{"compound": "Al2SSe2", "space_group": "Imm2", "method": "PET-OMat-S (machine-learned potential)", "lowest optical phonon frequency at Γ (imaginary shown as negative) [cm^-1]": 70.81, "direction-averaged lattice contribution to the thermal conductivity at 300 K [W/m·K]": 9.199, "isotopically pure lattice thermal conductivity κ_pure at 300 K, averaged over x, y and z [W/m·K]": 9.503}
{"compound": "Ga2IrCoFe2Ti2", "space_group": "P-4m2", "method": "DFT-r2SCAN", "DOS at the Fermi level [per eV per atom]": 0.058}
{"compound": "TiGa2MgO6", "space_group": "R3", "method": "DFT-r2SCAN", "C11 [GPa]": 356, "C12 [GPa]": 169, "C13 [GPa]": 119, "C33 [GPa]": 330, "C44 [GPa]": 80.3, "C14 [GPa]": 21.3}
{"compound": "ZnKSb", "space_group": "P-6m2", "method": "r2SCAN+rVV10", "remark": "without LO-TO splitting", "maximum zone-center phonon frequency (no LO-TO splitting) [cm^-1]": 215}
{"compound": "HgCd2S3", "space_group": "Cc", "system": "electrons", "method": "r2SCAN + SOC", "S (900 K, doping 1e+18 cm⁻³) [μV K⁻¹]": -368, "S (900 K, doping 1e+19 cm⁻³) [μV K⁻¹]": -190, "S (900 K, doping 1e+20 cm⁻³) [μV K⁻¹]": -70}
{"compound": "Na5CoO2S", "space_group": "P4/mmm", "method": "r2SCAN shifted to the HSE06 gap", "refractive index for 589 nm light polarised normal to the c axis": 1.96, "refractive index at 589 nm for light polarized along c": 1.79}
{"compound": "Fe3Zr", "space_group": "R-3m", "method": "r2SCAN + SOC", "spin-only magnetisation [T]": 1.22}
{"compound": "TiNa2Rb2Se4", "space_group": "C222", "method": "DFT-PBEsol", "average high-frequency dielectric constant": 3.797, "n_∞ (orientational average)": 1.948}
{"compound": "ZnMgSeS", "space_group": "P3m1", "system": "Va_Se center, growth conditions most conducive to defect formation", "method": "r2SCAN with HSE06 band edges", "remark": "further charges may be stable", "formation energy E_f of the defect with charge +2 for a Fermi level at the top of the valence band [eV]": -0.92, "formation energy E_f of the defect with charge +1 for a Fermi level at the top of the valence band [eV]": 0.50, "formation energy E_f of the defect with charge 0 for a Fermi level at the top of the valence band [eV]": 2.18}
{"compound": "InBiSe2", "space_group": "R3m", "method": "r2SCAN+rVV10", "4p-projected electron count per Se site in the occupied bands": 4.5, "band center ε_4p − E_VBM of occupied Se states [eV]": -3.10}
{"compound": "AuAgMgY", "space_group": "F-43m", "method": "DFT-r2SCAN", "avg. Bader charge (Y) [e]": 1.72, "avg. Bader charge (Mg) [e]": 1.52, "avg. Bader charge (Ag) [e]": -1.25, "avg. Bader charge (Au) [e]": -1.99}
{"compound": "Sn3WS6Te2", "space_group": "P3m1", "method": "DFT-PBEsol", "remark": "doubtful: it includes the strain energy of another functional's geometry", "E_f [eV atom⁻¹]": -0.13}
{"compound": "RuTmP", "space_group": "Pnma", "system": "(101)-oriented surface", "method": "DFT-r2SCAN", "r2SCAN E_ads(N2, molecular) [eV]": -1.55}
{"compound": "ReZnF6", "space_group": "R-3", "method": "DFT-r2SCAN", "net magnetic moment μ [Bohr magnetons per atom]": 0.00}
{"compound": "BaCu5GaP2", "space_group": "P4/mmm", "method": "DFT-r2SCAN", "450 nm reflectance [%]": 40, "550 nm reflectance [%]": 38, "633 nm reflectance [%]": 41, "650 nm reflectance [%]": 41}
{"compound": "SrSi6N8", "space_group": "Imm2", "method": "DFT-r2SCAN", "remark": "without LO-TO splitting", "maximum zone-center phonon frequency (no LO-TO splitting) [cm^-1]": 1118}
{"compound": "MgBa2P2", "space_group": "Ibam", "system": "CB electrons", "method": "HSE06 + SOC", "S (300 K, doping 1e+18 cm⁻³) [μV K⁻¹]": -384, "S (300 K, doping 1e+19 cm⁻³) [μV K⁻¹]": -196, "S (300 K, doping 1e+20 cm⁻³) [μV K⁻¹]": -59, "S (300 K, doping 1e+21 cm⁻³) [μV K⁻¹]": -39}
{"compound": "RbCoFe2Br8", "space_group": "P1", "method": "r2SCAN+U+rVV10", "magnitude of the Co quadrupole coupling constant [MHz]": 79.3, "highest Co NQR frequency [MHz]": 17.0}
{"compound": "CsPb(CO3)F", "space_group": "P-6m2", "system": "holes", "method": "HSE06 + SOC", "S (300 K, doping 1e+18 cm⁻³) [μV K⁻¹]": 526, "S (300 K, doping 1e+19 cm⁻³) [μV K⁻¹]": 330, "S (300 K, doping 1e+20 cm⁻³) [μV K⁻¹]": 153, "S (300 K, doping 1e+21 cm⁻³) [μV K⁻¹]": 41}
{"compound": "FeAsP", "space_group": "Pmn2_1", "method": "DFT-r2SCAN", "average electron effective mass [mₑ]": 1.30}
{"compound": "Sr2Pt4InSb3", "space_group": "P-4m2", "method": "DFT-r2SCAN", "450 nm reflectance [%]": 37, "550 nm reflectance [%]": 55, "633 nm reflectance [%]": 54, "650 nm reflectance [%]": 54}
{"compound": "B1 AlN", "system": "uniaxially strained by -0.8% along [111]", "observed": "AlN (F-43m): smallest direct gap = 5.93 eV (film, spectroscopic ellipsometry)", "method": "PBE0", "calculated min. direct gap [eV]": 8.052}
{"compound": "ZrSrO3", "space_group": "Pnma", "system": "Cr_Zr center", "method": "DFT-HSE06", "E(+2/+1) - E_VBM [eV]": 0.56, "E_CBM - E(+2/+1) [eV]": 4.75, "E(+1/0) - E_VBM [eV]": 1.12, "donor ionization energy (+1/0) [eV]": 4.19, "acceptor ionization energy (0/−1) [eV]": 1.76, "E_CBM - E(0/−1) [eV]": 3.56}
{"compound": "AlZnLa3S7", "space_group": "P6_3", "system": "In_Zn center", "method": "r2SCAN with HSE06 band edges", "remark": "further charges may be stable", "number of unpaired electrons in the +1 charge state": 0.00, "number of unpaired electrons in the 0 charge state": 1, "number of unpaired electrons in the -1 charge state": 0.00}